With Boltzmann equation in r2SCAN, we obtain for CrAlMgO4 spinel in No. 74 a share of the lattice thermal conductivity that is tunnelling between modes at 300 K by the Boltzmann equation in r2SCAN of 1.03 % and a mean width of the phonons, as a share of their frequency, in r2SCAN at 300 K of 0.6 %.

With r²SCAN, we obtain for Hf2Ru3Ir3 in Pmmm an interband ε2 (3 eV) of 15 and an interband ε2 (5 eV) of 14.

With r²SCAN, we obtain for InRu4Zr3 in No. 166 a mean interband ε2 from 800 to 2500 nm of 24.

Calculations on Y2CBr2 in R-3m with r2SCAN+rVV10 yield a layer thickness between outermost nuclei of 6.51 Å, a layer strain when freed of 0.0 %, a layer spacing in the crystal of 9.70 Å and a shortest contact between layers of 3.86 Å.

With PBEsol, we obtain for CsCl-type AlRu (-4.5% axial strain along [111] at fixed cross-section) a resistivity at 300 K of 5.9 μΩ cm. Measurements on unstrained AlRu (Pm-3m) find a resistivity of 14.3 μΩ cm (polycrystal, 300 K, van der Pauw).

Calculations on Pb2Al3MnY3 in No. 189 with MS2 yield a magnetic moment of 0.28 μB/atom.

Calculations on Ti7MnSr6Ba2O24 in No. 35 with r2SCAN+U yield an electron mass (along b) of 1.6 m_e, an electron mass (along a) of 1.7 m_e and an electron mass (along c) of 2.9 m_e.

With r2SCAN + spin-orbit coupling, we obtain for InAgSe2 in No. 166 (remark: The undoped crystal's own electrons and holes change the coefficient by 10 μV/K or more up to 10²¹ per cm³ at 300 K, up to 10²¹ at 600 K and up to 10²¹ at 900 K, and the second set's often at heavier doping and lower temperature too. Those values hang on the overlap, and on giving electrons and holes the same relaxation time. r2SCAN can close a real gap. HSE06 gives these bands a gap of 0.15 eV) a undoped Seebeck coefficient with scattering by density of states (300 K) of -66 μV/K, a undoped Seebeck coefficient with scattering by density of states (600 K) of -88 μV/K and a undoped Seebeck coefficient with scattering by density of states (900 K) of -94 μV/K.

Calculations on Zn3Pt2Ir in No. 65 with r²SCAN yield an interband ε2 (3 eV) of 12 and an interband ε2 (5 eV) of 6.0.

With r2SCAN+U, we obtain for NiMnO3H in No. 36 (at 300 kelvin) a median speed (heat carriers along the best direction) of 3.4 km/s and a median lifetime (heat carriers along the best direction) of 7.7 ps.

With r2SCAN+D4, we obtain for wurtz-kesterite ZnCu2SiS4 (biaxially strained by -0.75% in the (001) plane) a calculated band gap of 2.23 eV. In the lab, unstrained ZnCu2SiS4 (wurtz-stannite, Pmn21) shows a band gap of 2.97 eV (300 K, indirect).

Calculations on Ga3AuNa in No. 107 with r²SCAN yield a width of hyperbolic range of 0.00 eV and a mean interband ε2 from 800 to 2500 nm of 27.